First-principles data

| formula | space group | method | result | experiment |
|---|---|---|---|---|
| CaThIBr$_{5}$ | P1 | rVV10 | volume per atom 36.9 Å3/atom | - |
| SrYAg$_{2}$ | Amm2 | DFT (r2SCAN) | formation energy from the elements -0.22 eV atom⁻¹ | - |
| FrLiBeF$_{4}$ | P2$_{1}$/c | DFT (r2SCAN) | volume per atom 16.0 Å3/atom | - |
| Ti$_{2}$Se | P6$_{3}$/mmc | LAK | volume per atom 18.2 Å3/atom | Ti2Se (Pnnm): volume = 16.46 Å³/atom (diffraction) |